Crystal & Symmetry & Case & Theory & Volume [Å³ per atom] & measured \\
\hline
B2NP & Amm2 & -1.5% uniaxial strain along [100] & GFN1-xTB (tight binding) & 10.6 & - \\
hcp Sc & - & - & PET-OMAD-S (machine-learned potential) & 23.6 & volume 24.97 Å³/atom (diffraction) \\
Ta$_2$RuAl & I4/mmm & - & r2SCAN & 16.0 & - \\
NaHoGa$_4$ & P-6m2 & - & r2SCAN & 19.4 & - \\
Cs$_2$AgSbI$_6$ & Fm-3m & - & r2SCAN+rVV10 & 42.2 & - \\
B2AsBi & P-4m2 & - & SCAN & 16.9 & - \\
L12 LuAl$_3$ & - & - & PBEsol & 17.8 & - \\
B2 YZn & Pm-3m & - & PBEsol & 21.8 & volume 22.56 Å³/atom (diffraction) \\
Ac$_2$Mg$_3$P$_4$ & P-6m2 & - & r2SCANh & 26.1 & - \\
Na2Pd3Ge & R-3m & - & r2SCAN+rVV10 & 17.2 & - \\
α-Gd$_2$S$_3$ & - & - & r2SCAN & 22.3 & volume 22.06 Å³/atom (293 K, diffraction) \\
cubic VFeSb & - & at 2 GPa & r2SCAN & 15.7 & - \\
macedonite (PbTiO$_3$) & - & at 15 GPa & PBEsol & 11.3 & PbTiO3 (P4mm) at ambient pressure: volume 12.66 Å³/atom (90 K, diffraction) \\
Ac2GeCl2 & P-3m1 & - & r2SCAN+rVV10 & 31.4 & - \\
Sm3ReC & Pmmm & - & r2SCAN & 25.0 & - \\
LiRuF6 & R-3 & - & r2SCAN & 12.3 & - \\